First-principles data

Crystal; Space group; Case; Method; Volume per atom [Å3/atom]; experiment
CuAl2-type FeGe2; -; -; r²SCAN; 14; -
calcite-type ScBO3; R-3c; -; r²SCAN+rVV10; 10; volume = 9.93 Å³/atom (diffraction)
WSiO4; I41md; -; SOGGA; 9; -
ordered In0.5Al0.5O; R-3m; -; HSE06; 12; -
ordered Cd0.5Zn0.5S0.25Te0.5Se0.25; Pm; -; BEEF-vdW; 29; -
Ag2LuNaCl6; R3; under 6 GPa; r²SCAN; 22; -
TlAl7Ir2Ba2; P2/m; -; HSE06; 22; -
Al3Sc4Y2N3; C2/c; -; r²SCAN; 17; -
LuB3O6; P63/mmc; -; HSE06; 15; -
C19H13Cl2NO2S; P-1; -; r²SCAN+rVV10; 11; -
BiAgSrBa; F-43m; -; r²SCAN; 35; -
Rb2NpO6; Immm; -; r²SCAN; 19; -